First-principles data

cesium silver hafnium chloride CsAgHfCl6 (No. 163) by r²SCAN+rVV10 shifted to the HSE06 gap -> E_onset (direct absorption, α = 1/μm) 4.44 eV, theoretical absorption edge offset above Eg 0.01 eV, E_onset (direct absorption, α = 10/μm) 4.54 eV, 589 nm absorption coefficient due to k-conserving transitions 0.00 per μm, η_max of an ideal 0.5 μm thick solar cell (direct transitions only) 0.0 %
chromium boride Cr3B4 (No. 71) by BLYP -> average volume per atom 8.2 A^3/atom; vs experimental value: volume = 8.20 Å³/atom (diffraction)
C22H28N2O2S2 (No. 5) by r²SCAN+rVV10 -> pressure derivative of the band gap -160 meV/GPa, theoretical hydrostatic deformation potential of the gap (dE_g/dlnV) 1.76 eV, theoretical rate of change of the minimum vertical gap with the natural logarithm of volume 1.39 eV, inverse volume compressibility 11.0 GPa
trigonal barium disilicide, shear strain of +1.8% between the [0001] and [1-100] directions by DFT (r2SCAN) -> frequency of the lowest Γ-point optical mode (negative values denote imaginary frequencies) 132.1 cm⁻¹, λep 0.345, electronic mean free path at room temperature 9.167 nm
silver vanadium iodide AgVI3 (No. 12) by r²SCAN+U+rVV10 (remark: the magnetic order is undecided) -> site magnetic moment (max.) 2.72 μB, μ_0M_s 0.00 T, lowest energy among non-FM spin configurations, referenced to FM 0.0 meV per magnetic atom
TlAlPo2 (No. 140) by hybrid DFT (HSE06) -> average volume per atom 33.7 A^3/atom
MnAu3In (P21/m) by DFT (r2SCAN) -> mean Mn Bader volume 11.8 Å^3, mean Au Bader volume 20.6 Å^3, mean In Bader volume 15.8 Å^3
calcium gold hafnium oxide Ca24AuHf3O32 (No. 123) by DFT (r2SCAN) (remark: the magnetic order is undecided) -> net spin moment 0.02 Bohr magnetons per atom